compound	symmetry	system	measured	theory	remark	calculated min. direct gap [eV]
Mo2SSe2Te	P3m1, no. 156	+0.75% biaxial strain in the (0001) plane	-	HSE06@PBE	-	1.920
elpasolite Cs2NaBiCl6	-	-	-	HSE06@PBE	-	4.842
Pb6S3Se2Te(100) slab	C2/m, no. 12	19.2 Å film	-	LDA	doubtful: the gap is so narrow that the bands may be crossed or inverted	0.133
RuTe2	Pnnm, no. 58	on the lattice of FeTe2	-	RPBE	-	1.101
MgI2	P4/mmm, no. 123	-	-	PBE+D3(BJ)	doubtful: the gap is so narrow that the bands may be crossed or inverted	0.862
hexagonal H2CdO2	-	-	-	GW (G0W0 from PBE)	-	3.829
Ga3AlAs4	P-4m2, no. 115	-	Ga0.75Al0.25As (alloy, F-43m): band gap 1.81 eV (film, 300 K, direct, reflectivity)	HSE06@PBE	-	1.574
ZrSnS2Se2	Pm, no. 6	sheet, 2 layers	-	HSE06	doubtful: the gap is so narrow that the bands may be crossed or inverted	0.940
LaTaO4(010) slab	C2/c, no. 15	5.7 Å film	-	PBEsol	-	4.018
MgZn2O3	Cm	-	MgZn2O3 (alloy, P63mc): band gap 3.99 eV (film, optical transmission)	HSE06@PBE	-	3.436
Mg2PI	R-3m, no. 166	-	-	HSE06@PBE	-	2.251
Zn3S2Se	I-4m2, no. 119	-	-	PBEsol	-	1.701
CaSnF6	Fm-3m, no. 225	-	-	r²SCAN	-	6.588
GaS	-	sheet, two layers, parallel, S over S	-	r2SCAN+D3(BJ)	-	2.827
rutile GeO2	P42/mnm, no. 136	+1.5% biaxial strain in the (001) plane	unstrained GeO2 (rutile, P42/mnm): band gap 4.6 eV	PBE	-	1.119
CdBi2Te4	-	sheet, on the lattice of MnBi2Te4	-	HSE06	-	1.582
MoTe2	-	sheet, two layers, parallel, Te over a hollow	-	rev-vdW-DF2	-	1.059
BaAgSF	P4/nmm, no. 129	-	-	LDA (VWN)	-	1.377
Li2GaAlO4	C2/m, no. 12	-	-	HSE06@PBE	-	6.819
2H-SnS2	P-3m1	-1.6% biaxial strain in the (0001) plane	unstrained SnS2 (CdI2 type (C6), P-3m1): smallest direct gap 2.88 eV (direct transition, optical absorption)	GW (G0W0 from PBE)	-	2.642
BN	P-6m2, no. 187	at 6 GPa	BN (hexagonal (layered), P63/mmc): smallest direct gap 6.42 eV (film, 300 K, photocurrent excitation spectroscopy)	rev-vdW-DF2	-	4.226
TlGaS2	P3m1	-	TlGaS2 (monoclinic, C2/c): smallest direct gap 2.62 eV (single crystal, low temperature, exciton peak plus estimated exciton binding energy, exciton absorption)	HSE06@PBE	-	0.959
YNiSb	F-43m, no. 216	at 3 GPa	-	GW (G0W0 from PBE)	-	1.647
NaBiSe2	R-3m, no. 166	-	-	LDA	-	1.102